{"formula": "LiLaS2", "sg": "Pmmn", "xc": "HSE06", "computed energy gap [eV]": 2.21}
{"formula": "InLi2PS4", "sg": "I-42m, no. 121", "xc": "TASK", "computed energy gap [eV]": 2.36}
{"formula": "Cs2CdSe2", "sg": "Ibam", "xc": "HSE06", "computed energy gap [eV]": 2.95}
{"formula": "CdNi4La", "sg": "P63mc, no. 186", "xc": "r2SCAN", "computed energy gap [eV]": 0.00}
{"formula": "Rb3AuSn4", "sg": "Pmmn", "xc": "HSE06", "computed energy gap [eV]": 0.91}
{"formula": "GaZn2PN4", "sg": "I-42m, no. 121", "xc": "r²SCANh", "computed energy gap [eV]": 3.12}
{"formula": "Mn3As2", "sg": "P21/m, no. 11", "xc": "HSE06", "computed energy gap [eV]": 1.07}
{"formula": "LaRbS2", "sg": "R-3m, no. 166", "xc": "HSE06", "computed energy gap [eV]": 3.49, "measured": "LaRbS2 (R-3m): band gap 3.84 eV (doped, band edge in photoluminescence excitation)"}
{"formula": "KWSbO6", "sg": "Ima2", "xc": "HSE06", "computed energy gap [eV]": 4.45}
{"formula": "La2FeAlO6", "sg": "R-3", "xc": "r²SCAN+U", "computed energy gap [eV]": 2.67}
{"formula": "cubic BAs", "case": "+3% biaxial strain in the (001) plane, other dimensions held", "xc": "GFN1-xTB (tight binding)", "computed energy gap [eV]": 1.06, "measured": "unstrained BAs (F-43m): band gap 1.8 eV (approximate value)"}
{"formula": "B3N2As", "sg": "I-4m2", "case": "-2% uniaxial strain along [100]", "xc": "HSE06", "computed energy gap [eV]": 1.15}
{"formula": "ScCsCl2F2", "sg": "P4/mmm, no. 123", "xc": "DD-r²SCANH with spin-orbit coupling", "computed energy gap [eV]": 8.44}
{"formula": "CsSn2IBr4", "sg": "I4/mcm", "xc": "HSE06", "computed energy gap [eV]": 2.48}
{"formula": "Cu4AsTe3", "sg": "Cmm2, no. 35", "xc": "PBEsol", "computed energy gap [eV]": 0.00}
{"formula": "rocksalt PbSe", "sg": "Fm-3m, no. 225", "xc": "HSEsol", "computed energy gap [eV]": 0.63, "measured": "band gap 0.27 eV (powder, diffuse reflectance)"}